compound & space group & case & method & remark & result & measured \\
\hline
Ga4AgRh5 & #123 & - & r²SCAN & - & calculated energy gap 0.0 eV & - \\
Cs2Te2S & #9 & - & r2SCAN+rVV10 & - & crystallographic density D_x 4.56 g/cc; decomposition energy (negative if stable) 21 meV atom⁻¹; cohesive energy 2.89 eV per atom & - \\
CoMo & #123 & +2% biaxial strain in the (001) plane & r²SCAN & - & minimum optical phonon frequency ω_min at the Γ point (imaginary modes negative) 169.6 cm-1 & - \\
HoSI & #59 & - & r2SCAN and r2SCAN+rVV10 & - & electronic part of the relative permittivity (ε_el) 4.59; ionic dielectric constant 4.46; refractive index 2.14; refractive index anisotropy (Δn) 0.221; sub-bandgap reflectance 0.132; electronic contribution to the polarizability 13.0 Å³ per formula unit & - \\
InHfSc2C & #123 & - & r²SCAN & - & color coordinate L* 75; colour parameter a* 2; b* -7; C* 7 & - \\
C28H26N4O8 & #2 & - & r²SCAN & - & r2SCAN band gap before spin-orbit correction 3.07 eV & - \\
Bi2InAu2 & #194 & - & r2SCAN+rVV10 & - & ε_2 at 3 eV excluding the intraband (Drude) term 12; ε_2 at 5 eV excluding the intraband (Drude) term 4.7 & - \\
C4H6CoO6 & #14 & - & r2SCAN+U+rVV10 & - & hole effective mass m_h* at 7° from [001] 6.3 m0; hole effective mass along b 9.8 m0; hole eff. mass (7° from bc-plane normal) 39 m0 & - \\
Mg2SrH6 & #123 & - & HSE06 & - & single-crystal elastic constant C13 30.89 GPa; single-crystal elastic constant C33 84.22 GPa; single-crystal elastic constant C44 18.27 GPa; Hill-averaged Poisson ratio 0.254; longitudinal wave speed c_L in a polycrystal 6.125 km s⁻¹; shear sound speed (polycrystalline) 3.516 km s⁻¹ & - \\
Nb2SrKO6F & #71 & - & r2SCAN with spin–orbit coupling & - & valence-band spin splitting Δ_v 0.00 meV; spin-splitting coefficient α_VB 0.00 eV Å; CB spin splitting 0.00 meV; conduction-band spin-splitting coefficient α 0.00 eV Å & - \\
ZnPt9Ni2 & #123 & - & r²SCAN & - & enthalpy of formation -0.2 eV per atom & - \\
La4O4BrCl3 & #99 & - & r2SCAN shifted to the HSE06 gap & - & direct absorption edge (α = 1 μm⁻¹) 6.27 eV; calculated onset–gap separation (E_onset − E_gap) 0.72 eV; direct absorption edge (α = 10 μm⁻¹) 6.57 eV; α at 589 nm (direct transitions only) 0.00 per μm; theoretical maximum power conversion efficiency of a 0.5 μm thick solar cell from direct absorption 0.0 % & - \\
Ti2TlBr6 & #12 & - & HSE06 & - & calculated direct gap E_g^dir 0.81 eV; calculated band gap in the presence of spin-orbit coupling 0.78 eV & - \\
Ni9MnTa2 & #123 & - & r²SCAN & - & elastic constant C11 321 GPa; elastic constant C12 170 GPa; elastic constant C13 171 GPa; elastic constant C33 307 GPa; elastic constant C44 133 GPa; elastic constant C66 131 GPa & - \\
TeSe3O8 & #6 & +2% uniaxial strain along [010] & DD-r2SCANH & - & calculated energy gap 5.5 eV & - \\
MoZr2S6 & #12 & - & TASK & - & calculated energy gap 0.0 eV & - \\
BiSn2Zn & #160 & - & r2SCAN+rVV10 & - & spectral extent of optical hyperbolicity 0.00 eV; average interband contribution to Im(ε) in the 800–2500 nm range 72 & - \\
CsGeVI6 & #5 & - & r2SCAN+U+rVV10 & - & average Bader volume of Cs 40.5 Å^3; average Bader volume of Ge 18.7 Å^3; average Bader volume of V 11.8 Å^3; average Bader volume of I 48.4 Å^3 & - \\
VMnF6 & #2 & - & r2SCAN+U & - & Mn 3d electron count per atom (filled states) 5.1; centroid of the occupied Mn 3d PDOS (E_VBM = 0) -1.90 eV; V 3d electron count per atom (filled states) 2.7; centroid of the occupied V 3d PDOS (E_VBM = 0) -4.18 eV; F 2p electron count per atom (filled states) 5.6; centroid of the occupied F 2p PDOS (E_VBM = 0) -4.48 eV & - \\
CuPd6Cr & #123 & - & r2SCAN with spin–orbit coupling & - & magneto-crystalline anisotropy energy density K_MCA -0.46 MJ/m³; magnetic anisotropy energy (MAE) -0.33 meV per magnetic atom & - \\
wurtzite GeSi & P63mc & - & r²SCAN & without LO-TO splitting & top zone-centre optical mode 412 cm-1 & Si0.5Ge0.5 (diamond-type random alloy, Fd-3m): highest zone-centre phonon 490 cm⁻¹ (film, 300 K, Raman scattering) \\
SnKSb & #186 & - & phonons at Γ and the response to a field (r2SCAN) & - & static relative permittivity supplied to AMSET 12.2; effective polar-mode energy E_po 16 meV & - \\
GaIrYLa & #38 & - & r²SCAN & - & enthalpy of formation -0.7 eV per atom & - \\
FeTlI3 & #62 & - & r2SCAN+U+rVV10 & - & volume 34 Å^3/atom & volume 33.77 Å³/atom (diffraction) \\